Calculated properties

| compound | symmetry | case | functional | remark | result | lab value |
|---|---|---|---|---|---|---|
| cubic perovskite BaNbO<sub>3</sub> | - | - | rVV10 | doubtful | density of states within about 0.4 eV of the Fermi level 0.294 states/eV per atom | - |
| Ti<sub>2</sub>Mn<sub>2</sub>Ir<sub>2</sub>GaAl | C222, No. 21 | - | DFT-r2SCAN | - | field gradient's asymmetry (Mn) 0.18; field gradient Vzz (Ga) -1.58 ×10²¹ V/m²; field gradient's asymmetry (Ga) 0.09 | - |
| CuAuAl<sub>2</sub>O<sub>4</sub> | P-6m2, No. 187 | - | r²SCAN+SOC | The undoped crystal's own electrons and holes change the coefficient by 10 μV/K or more up to 10¹⁸ per cm³ at 900 K, and the second set's often at heavier doping and lower temperature too. Those values hang on the gap, and on giving electrons and holes the same relaxation time. r2SCAN usually makes a gap too narrow. HSE06 gives these bands a gap of 2.11 eV | undoped carriers of each sign (900 K) 8.3e+16 per cm³ | - |
| CsAu4 | P-6m2 | - | r²SCAN, from the optical spectrum | - | plasma energy of the free electrons 5.83 eV | - |
| RbCuIrBr<sub>6</sub> | C2, No. 5 | - | r²SCAN+rVV10 | - | quadrupole coupling size (Cu) 86.8 MHz; highest NQR line (Cu) 43.4 MHz | - |
| Gd(OH)<sub>2</sub>Br | P2<sub>1</sub>/m, No. 11 | - | r²SCAN+rVV10 | - | energy above hull 0.0 meV/atom; cohesive energy 4.89 eV/atom; density 5.93 g/cm³ | - |
| Tl<sub>3</sub>BiPo | P2<sub>1</sub>/m, No. 11 | - | r²SCAN+rVV10 | - | interband ε2 (0.5 eV) 9.6; interband ε2 (0.75 eV) 17; interband ε2 (1 eV) 21; interband ε2 (1.25 eV) 38; interband ε2 (1.5 eV) 35; interband ε2 (2 eV) 28 | - |
| LaScGa<sub>2</sub>Al<sub>2</sub> | P-3m1, No. 164 | - | DFT-r2SCAN | - | bulk modulus 78 GPa | - |
| beta-In<sub>2</sub>S<sub>3</sub> | - | - | DFT-r2SCAN | - | shear modulus 22.3 GPa; Young's modulus 59.2 GPa; Poisson ratio 0.33; density 4.50 g/cm³; hydrostatic bulk modulus 57.1 GPa; universal anisotropy index 1.5 | density = 4.63 g/cm³, bulk modulus = 57 GPa (powder, 300 K, synchrotron X-ray diffraction in a diamond anvil cell) |
| RbHgSbCl<sub>6</sub> | P312, No. 149 | - | r²SCAN+SOC | - | valence spin splitting 4 meV; conduction spin splitting 0.00 meV | - |
| AgGaO<sub>2</sub>(110) surface | Pna2<sub>1</sub>, No. 33 | outermost layer O, subsurface Ga and O, from the bulk band edges | DFT-r2SCAN | - | surface ionization energy 6.81 eV | - |
| ScPd<sub>6</sub>Zn | P4/mmm, No. 123 | - | DFT-r2SCAN | - | wavelength (dip in reflectance) 670 nm; reflectance (dip in reflectance) 50 % | - |
| Ti2Ni2SnSb | I-42d | - | DFT-r2SCAN | - | mean on site force constant (Ti) 133 N/m; mean on site force constant (Ni) 139 N/m; mean on site force constant (Sn) 178 N/m; mean on site force constant (Sb) 185 N/m | - |
| BaCu<sub>2</sub>F<sub>8</sub> | C2, No. 5 | - | DFT-r2SCAN | - | strongest Raman line 91 cm-1; strongest Raman line percent of area 24; strongest Raman line efficiency 15000 ×10⁻⁹ per cm per sr; total Raman efficiency 64000 ×10⁻⁹ per cm per sr; mean electronic permittivity 3.50 | - |
| Ba<sub>3</sub>Mo<sub>2</sub>O<sub>7</sub> | I4/mmm, No. 139 | - | r²SCAN+rVV10 | - | volume 14.7 Å³/atom | - |
| SrY<sub>2</sub>Si<sub>2</sub>S<sub>8</sub> | Cc, No. 9 | electrons in the conduction band | r²SCAN+SOC | - | Seebeck coefficient at 600 K (doping 1e+18 per cm³) -739 μV/K; Seebeck coefficient at 600 K (doping 1e+19 per cm³) -541 μV/K; Seebeck coefficient at 600 K (doping 1e+20 per cm³) -342 μV/K; Seebeck coefficient at 600 K (doping 1e+21 per cm³) -140 μV/K | - |